Calculated properties

DFT (r2SCAN) predicts that Al₂Ge₄Sr₃ [C2/m] has a mean Bader charge (Sr) of 1.35 e, a mean Bader charge (Al) of 1.51 e and a mean Bader charge (Ge) of -1.76 e. DFT (r2SCAN) predicts that Ga₇Sr₂Zn [P4̄m2] has a states at the Fermi level per eV per atom of its element (Sr 4d) of 0.22, a states at the Fermi level per eV per atom of its element (Zn 3d) of 0.011, a states at the Fermi level per eV per atom of its element (Ga 4s) of 0.044 and a states at the Fermi level per eV per atom of its element (Ga 4p) of 0.23. r2SCAN+rVV10, against HSE06's band edges predicts that a Sc_Sr center in Bi₂OSr₄ [I4mm] has a defect's donor level, below the conduction-band bottom of 0.28 eV and a defect's deepest level, from the nearer band edge of 0.28 eV. r2SCAN+D3(BJ) gives CClN [Pmmn] a computed band gap of 6.11 eV. DFT (r2SCAN) predicts that FLiO₆SrTa₂ [Imma] has a volume of 13.0 Å³/atom. DFT (r2SCAN) gives Mn2SnS4 [Cmmm] a hole mass (along b) of 0.35 m_e, a hole mass (along c) of 1.3 m_e and a hole mass (along a) of 1.3 m_e. G0W0+BSE predicts that Ba₃O₄Zn [R3̄c] has a binding energy of the lowest direct exciton of 0.572 eV and a refractive index at 589 nm with excitons of 2.060. DFT (r2SCAN) predicts that Au₈Sn₃ [C2/m] has an electrons per atom (filled shells, Au 5d) of 9.7, a band centre from the Fermi level (filled shells, Au 5d) of -4.55 eV, an electrons per atom (filled shells, Sn 5s) of 1.7, a band centre from the Fermi level (filled shells, Sn 5s) of -7.24 eV, an electrons per atom (filled shells, Sn 5p) of 2.7 and a band centre from the Fermi level (filled shells, Sn 5p) of -3.95 eV. DFT (r2SCAN) predicts that thortveitite-type As₂Ca₂O₇ [C2/m] has a bulk modulus of 88 GPa. r2SCAN+rVV10 gives TaNb2WSe8 [Imm2] a log moment slope with log volume of 2.32 and a hydrostatic bulk modulus of 35.4 GPa. r2SCAN+rVV10 predicts that GaSe [P6̄m2] (T/K = 300) has a lattice thermal conductivity (a) of 26 W/(m K), a lattice thermal conductivity (b) of 26 W/(m K) and a lattice thermal conductivity (c) of 1.7 W/(m K). As measured, it has a thermal conductivity of 16.2 W/(m K) (single crystal, in the basal plane, 300 K, read from curves of Guseinov & Rasulov 1966) and a thermal conductivity of 2 W/(m K) (single crystal, along c, 300 K, read from curves of Guseinov & Rasulov 1966). r2SCAN+rVV10 with HSE06 band edges predicts that an O_Se center in γ-InSe [R3m] (3a site, fractional coordinates 0, 0, 0.49, growth limit where the defect forms most readily) has a formation energy with Fermi level at valence band top (charge 0) of 0.88 eV and a formation energy with Fermi level at valence band top (charge -1) of 2.64 eV. DFT-LDA predicts that L12 Al₃Ti [Pm3̄m] has a density of states within about 0.4 eV of the Fermi level of 0.551 states/eV per atom. DFT (r2SCAN) predicts that P₃SSc₄ [Cmmm] has an electrons per atom (filled shells, Sc 3d) of 1.8, a band centre from the Fermi level (filled shells, Sc 3d) of -3.38 eV, an electrons per atom (filled shells, P 3p) of 4.1, a band centre from the Fermi level (filled shells, P 3p) of -3.25 eV, an electrons per atom (filled shells, S 3p) of 4.8 and a band centre from the Fermi level (filled shells, S 3p) of -5.01 eV. r2SCAN and r2SCAN+rVV10 predicts that 1T-S₂Ti has a highest polar longitudinal frequency of 398 cm-1. MACE-MPA-0 (machine-learned potential) gives NaSbS [P21/m] a lowest optical phonon at the zone centre (negative if imaginary) of 33.94 cm⁻¹.